compound, source, cell volume
"LaTaO4 (Pbca, 48 atoms per cell, diffraction)", experimental, "655.5 Å³, or 13.66 Å³ per atom"
"K4UC3O11 (C2/c, Z = 4, diffraction)", experimental, "1145 Å³, or 15.06 Å³ per atom"
"MgTm2S4 (spinel, Fd-3m, 56 atoms per cell)", experimental, "1316 Å³, or 23.50 Å³ per atom"
"Na2H10SO5 (Cmcm, 72 atoms per cell, diffraction)", experimental, "705.2 Å³, or 9.79 Å³ per atom"
"Cr2MgO4 (spinel, Fd-3m, Z = 8)", experimental, "578 Å³, or 10.32 Å³ per atom"
"UNiC2 (P4/nmm, 8 atoms per cell, polycrystal, powder X-ray diffraction)", experimental, "90.52 Å³, or 11.32 Å³ per atom"
"Hf2Al (I4/mcm, Z = 4)", experimental, "246.7 Å³, or 20.55 Å³ per atom"
"TiS3 (P21/m, 8 atoms per cell, 293 K, diffraction)", experimental, "144.9 Å³, or 18.12 Å³ per atom"